With r²SCAN+rVV10, we obtain for CsGeIBr2 (No. 38) a crystallographic density Dx of 4.38 g/cm3, a ΔE vs. competing phases of 5 meV atom⁻¹ and a cohesion energy of 2.98 eV atom⁻¹.
With DFT (r2SCAN), we obtain for GdHS (No. 194) a net magnetization of 0.0 μB per atom.
Calculations on anticotunnite Li2O with hybrid DFT (HSE06) yield a calculated bandgap of 7.5 eV. In the lab, Li2O (Fm-3m) shows a band gap of 8.0 eV.
With DFT-PBEsol, we obtain for SnH2 (I4/mmm) an atomic volume of 12 Å³ per atom.
With DFT (r2SCAN), we obtain for KHg2InO4 (No. 12) (gap: HSE06, wavelength: 589, thickness: 500) a calculated Kane parameter Ep for the transition across the lowest direct bandgap of 0.00 eV.
Calculations on Ca2AlTaO6 (No. 148) with DFT (r2SCAN) yield a net magnetization of 0.0 μB per atom.
Calculations on NaCo2O3(OH) (No. 11) (spin-unpolarized) with DFT (r2SCAN) yield a crystallographic density Dx of 5.04 g/cm3 and a cohesion energy of 4.44 eV atom⁻¹.
With PBEsol+D3(BJ), we obtain for the (11-20) face of ordered ZnS0.5Se0.5 (No. 156) (t_film = 4.0 Å) a calculated bandgap of 3.0 eV.